{"formula": "zinc-blende germanium carbide (GeC)", "sg": "F4̄3m", "xc": "PBEsol", "average linear thermal expansion coefficient at 300 K [ppm/K]": 3.490, "mode-averaged Grüneisen parameter at T = 300 K": 0.843, "CP(T = 300 K) [J/(mol K)]": 33.08, "S(298.15 K) [J/(mol K)]": 28.82}
{"formula": "ScCuSrS₃", "sg": "Cmcm", "xc": "r2SCAN", "vibrational entropy at 50 K [J/(mol K)]": 16.8, "vibrational entropy at 100 K [J/(mol K)]": 57.0, "vibrational entropy at 200 K [J/(mol K)]": 131.4, "vibrational entropy at 298 K [J/(mol K)]": 184.2, "vibrational entropy at 600 K [J/(mol K)]": 284.4, "vibrational entropy at 1000 K [J/(mol K)]": 359.4}
{"formula": "Pd8AlP2", "sg": "C2/m", "xc": "r2SCAN", "energy above the hull (EAH) [meV atom⁻¹]": 50, "atomisation energy per atom [eV/atom]": 4.49, "density of states at the Fermi level [per eV per atom]": 0.32, "unrenormalized Sommerfeld coefficient γ0 [mJ/(mol K²)]": 8.4, "ρ_calc [g/cc]": 9.64}
{"formula": "AuGa₂ crystal", "xc": "r2SCAN", "relative formation volume ΔVf/V_elements [%]": 1.47, "formation energy (E_form) [kJ/mol]": -65.1, "energy relative to the lowest-energy decomposition products [kJ/mol]": -23.1, "Young's modulus [GPa]": 52.1, "bulk elastic modulus [GPa]": 87, "modulus of rigidity [GPa]": 19}
{"formula": "NiTa₂", "sg": "I4/mmm", "xc": "PBEsol+DMFT", "Sommerfeld parameter γ [mJ/(mol K²)]": 7.566}
{"formula": "alpha-disodium disilicate (Na2Si2O5)", "xc": "r2SCAN", "vibrational entropy at 50 K [J/(mol K)]": 9.9, "vibrational entropy at 100 K [J/(mol K)]": 39.6, "vibrational entropy at 200 K [J/(mol K)]": 103.5, "vibrational entropy at 298 K [J/(mol K)]": 158.4, "vibrational entropy at 600 K [J/(mol K)]": 282.6, "vibrational entropy at 1000 K [J/(mol K)]": 387.0, "measured": "standard entropy = 39.4 cal/(mol K) (α, 298 K)"}
{"formula": "Ag₂Ca", "sg": "Imma", "xc": "r2SCAN", "300 K volume [Å^3/atom]": 23.43, "density at 300 K [g/cc]": 6.04, "bulk modulus K0 in the static approximation [GPa]": 54, "0 K bulk modulus [GPa]": 53, "300 K bulk modulus [GPa]": 50, "heat capacity Cp at 300 K [J/(mol K)]": 75.6, "measured": "volume = 23.05 Å³/atom (diffraction)"}
{"formula": "A15 Ta₃Sb", "xc": "r²SCAN with the coupling to phonons", "r2SCAN Sommerfeld coefficient [mJ/(mol K²)]": 3.65, "measured": "Sommerfeld coefficient = 4.28 mJ/(mol K²) (in a somewhat non-stoichiometric sample, from the heat capacity, on a sintered polycrystal)"}
{"formula": "Mn₆LuGe₆", "sg": "P6/mmm", "xc": "r2SCAN", "energy above the hull (EAH) [meV atom⁻¹]": 2, "atomisation energy per atom [eV/atom]": 3.90, "density of states at the Fermi level [per eV per atom]": 0.24, "unrenormalized Sommerfeld coefficient γ0 [mJ/(mol K²)]": 7.3, "ρ_calc [g/cc]": 8.37}
{"formula": "Cs3NaSc2Cl9", "sg": "P-3m1", "xc": "r²SCAN+rVV10", "energy above the hull (EAH) [meV atom⁻¹]": 17, "atomisation energy per atom [eV/atom]": 4.01, "density of states at the Fermi level [per eV per atom]": 0.24, "unrenormalized Sommerfeld coefficient γ0 [mJ/(mol K²)]": 8.4, "ρ_calc [g/cc]": 3.30}
{"formula": "RuFe₂Nb", "sg": "F4̄3m", "xc": "r2SCAN", "energy above the hull (EAH) [meV atom⁻¹]": 69, "atomisation energy per atom [eV/atom]": 5.60, "density of states at the Fermi level [per eV per atom]": 0.36, "unrenormalized Sommerfeld coefficient γ0 [mJ/(mol K²)]": 3.40, "ρ_calc [g/cc]": 9.18}
{"formula": "Pd₅ZrSc₂", "sg": "Pbam", "xc": "r2SCAN", "energy above the hull (EAH) [meV atom⁻¹]": 48, "atomisation energy per atom [eV/atom]": 5.11, "density of states at the Fermi level [per eV per atom]": 0.54, "unrenormalized Sommerfeld coefficient γ0 [mJ/(mol K²)]": 10.08, "ρ_calc [g/cc]": 8.63}